Calculated properties

r2SCAN+rVV10 gives ZnTc2O8 (No. 164) a Vzz at the Zn nucleus of -0.011 ×10²¹ V/m², a zinc electric field gradient (EFG) asymmetry parameter of 0.00, an absolute value of eQV_zz/h at the zinc nucleus of 0.034 MHz, a highest Zn NQR frequency of 0.010 MHz, a Vzz at the Tc nucleus of 1.01 ×10²¹ V/m² and a technetium electric field gradient (EFG) asymmetry parameter of 0.00.
r²SCAN gives Ru6Ag5Zn2Al2Ge3 (No. 123) an elastic shear modulus of 71 GPa and a Young's modulus (Y) of 184 GPa.
r²SCAN predicts that Ag_Cd-As_Te in CdTe (remark: the host may rearrange around Ag_Cd–As_Te(0)) has a charge-state transition level (0/+2) referenced to the VBM of -0.10 eV and a charge-state transition level (−1/0) referenced to the VBM of 0.16 eV.
r²SCAN predicts that Ca2Pt3Si (P63/mmc) has an unscreened plasma frequency of 3.59 eV, a Fermi-surface rms average of vF of 4.20 ×10⁵ m/s, a ρ·λ of 18.2 ×10⁻¹⁶ Ω m², a min. plasma freq. of 2.48 eV, a highest plasma frequency ωp in any direction of 5.14 eV and a ρ × λ (best axis) of 9.04 ×10⁻¹⁶ Ω m².
r²SCAN predicts that Sc4Pd3Ga (No. 166) has a wavelength at the reflectance minimum of 440 nm and a reflectivity at the bottom of the spectral dip of 27 %.
r²SCAN predicts that TaNb12Sn3 (No. 47) has a nearest-neighbour Nb–Nb distance of 2.55 Å, a nearest-neighbour Ta–Nb distance of 2.91 Å and a nearest-neighbour Nb–Sn distance of 2.96 Å.
HSE06 gives elpasolite Cs2LiLuCl6 a computed energy gap of 6.72 eV.
Experiment gives CuTe (Pmmn) a formation enthalpy of -23.5 kJ/mol (at 298 K, from the electromotive force of cells). BEEF-vdW gives orthorhombic CuTe an enthalpy of formation of -0.06 eV/atom.